DFT results

We ran HSE06 on KCuMoS4 (I-4) and found that its computed band gap is 1.89 eV.
When nitryl hexafluorobromate ((NO2)BrF6) (P2/m, #10) is calculated with BSE on r2SCAN, the linear dichroism in N K-edge XAS is 23.135 Mb and the Bethe-Salpeter exciton binding energy Eb of the first N 1s absorption peak is 8.8 eV.
When KBaLu3O6 (C2) is calculated with r2SCAN, the mass density is 7.27 g/cm³, the E_hull (compound itself excluded from the hull) is 55 meV per atom and the cohesive energy (E_coh) is 6.31 eV per atom.
We ran the study of adsorption in BEEF-vdW (on RPBE's structures) on the hexagonal CoNiP (11-21) surface and found that its BEEF-vdW ensemble spread of the N* binding energy is 0.27 eV, its BEEF-vdW ensemble spread of the O* binding energy is 0.27 eV and its BEEF-vdW error estimate for the adsorption energy of nitrogen relative to that of oxygen is 0.19 eV.
We ran PBE on YGaAl2N4 (P3m1, #156) (cell parameters taken from InGaAl2N4) and found that its ε(0) is 11.0.
When KCu3I4 (I222) is calculated with r2SCAN+rVV10, the mass density is 4.85 g/cm³ and the cohesive energy (E_coh) is 2.88 eV per atom.
When NiAgCu2 (P4/mmm, #123) is calculated with r2SCAN, the lowest ω_opt(Γ) (< 0 if imaginary) is 124.9 1/cm.
We ran PBEsol on VZr2N3 (P-3m1, #164) (remark: doubtful) and found that its elastic stiffness constant C33 is 443.8 GPa, its elastic stiffness constant C44 is 200.9 GPa, its direction-averaged ωp is 5.760 eV, its in-plane Drude plasma frequency is 5.623 eV, its Drude plasma energy ħω_p along the c axis is 6.026 eV and its bulk resistivity × MFP, directional mean is 8.297 10⁻¹⁶ Ω m².
When La2Th (I4/mmm, #139) is calculated with linear response in PBEsol, the dimensionless e-ph coupling constant is 0.72.
We ran r2SCAN on Li8Ta2S9 (P-1, #2) and found that its atomic volume is 21.7 A^3/atom.
When NbSiC2 (P63mc, #186) is calculated with PBEsol, the lowest ω_opt(Γ) (< 0 if imaginary) is 69.42 1/cm.
When NaLi2N (R-3m, #166) is calculated with a learned potential, on a structure that the potential relaxed and DFT didn't, the MLIP-relaxed volume (no DFT relaxation) is 11.72 A^3/atom, the formation energy from a machine-learning potential on its own relaxed structure without DFT relaxation is -0.164 eV per atom and the ML-potential decomposition energy (negative if stable, structure relaxed by the potential and not by DFT) is 138 meV per atom. Measurements on NaLi2N (Cmmm) find a volume of 13.53 Å³/atom (diffraction).
When ordered Ta0.5Nb1.5O3 (R-3, #148) is calculated with r2SCAN, the magnetization M is 0.00 μB per atom.
We ran LDA on TaGaN2 (P3m1) and found that its D(E) averaged from about 0.2 eV below to about 0.2 eV above EF is 0.427 states/eV per atom and its average Fermi velocity is 3.934 10⁵ m/s.
When LaYI3 (C2/m, #12) is calculated with r2SCAN+rVV10, the mass density is 5.18 g/cm³, the E_hull (compound itself excluded from the hull) is 60 meV per atom and the cohesive energy (E_coh) is 3.96 eV per atom.
We ran r2SCAN on Sr2EuSbO6 (R-3, #148) (remark: the magnetic order is undecided) and found that its largest local moment is 5.92 μB, its saturation magnetization is 0.48 T and its energy by which FM order is favored over the best competing order is 1 meV per magnetic atom.
We ran r2SCAN on Rb4Au7Sn2 (R-3m) and found that its E_f is -0.39 eV per atom.
When Bi2PtO2Br4 (C2/m, #12) is calculated with r2SCAN+rVV10, the E_f is -0.92 eV per atom.
When NbIr2Al (P4/mmm, #123) is calculated with SCAN, the D(E) averaged from about 0.2 eV below to about 0.2 eV above EF is 0.426 states/eV per atom and the average Fermi velocity is 7.114 10⁵ m/s.
We ran r2SCAN on half-Heusler LiAlSi and found that its rigidity modulus is 61 GPa and its modulus of elasticity is 141 GPa.
When SrMnTeO6 (P312, #149) is calculated with r2SCAN, the mass density is 5.02 g/cm³, the E_hull (compound itself excluded from the hull) is -69 meV per atom and the cohesive energy (E_coh) is 4.75 eV per atom.
We ran PET-OMat-S (machine-learned potential) on Fe4Ni (C2/m, #12) and found that its bulk elastic modulus is 156 GPa. As measured, Fe0.8Ni0.2 (alloy, ε (hcp), P63/mmc) has a bulk modulus of 171.8 GPa (high-pressure phase, extrapolated to zero pressure, diamond-anvil XRD).
When Bi2PoTe2 (P-3m1, #164) is calculated with r2SCAN with spin-orbit coupling, the electronic band gap (r2SCAN meta-GGA, SOC included) is 0.00 eV.
We ran isotropic Eliashberg theory in PBEsol on Ti6C2O (P-31m, #162) and found that its isotropic Migdal–Eliashberg critical temperature is 5.2 K.
When CoSn2TaS8 (Pm, #6) is calculated with r2SCAN+rVV10, the mass density is 4.90 g/cm³, the E_hull (compound itself excluded from the hull) is 40 meV per atom and the cohesive energy (E_coh) is 4.39 eV per atom.
We ran r2SCAN on RaSr4 (I4/m) and found that its mass density is 3.20 g/cm³, its cohesive energy (E_coh) is 1.70 eV per atom and its DOS at EF is 1.22 per eV per atom.
When PdClF (Pmn21, #31) (start: r²SCAN) is calculated with G₀W₀@r2SCAN, the spin splitting of the conduction band edge (r2SCAN+G0W0) is 0.00 eV and the valence band edge spin splitting (G0W0 on r2SCAN) is 0.00 eV.
When L12 Pd3Sn (cell parameters taken from Pd3Pb) is calculated with PET-OMAD-S (machine-learned potential), the VRH shear modulus G is 49.05 GPa, the Hill-averaged Young's modulus is 129.8 GPa, the elastic stiffness constant C11 is 177.8 GPa, the elastic stiffness constant C12 is 94.42 GPa, the elastic stiffness constant C44 is 54.67 GPa and the Poisson's ratio νH in the Hill approximation is 0.323.
When RbCoS2 (R-3m, #166) is calculated with r2SCAN+rVV10, the atomic volume is 19.1 A^3/atom.
We ran HSE06 on Tb3ScS6 (C2) (remark: 4f levels left out) and found that its computed band gap is 2.47 eV.
We ran r2SCAN+D4 on As2Te (P-3m1, #164) and found that its computed band gap is 0.00 eV.
When Yb7LuPd8 (Pm-3m, #221) is calculated with r2SCAN, the mass density is 11.25 g/cm³, the E_hull (compound itself excluded from the hull) is 13 meV per atom, the cohesive energy (E_coh) is 4.05 eV per atom and the DOS at EF is 1.87 per eV per atom.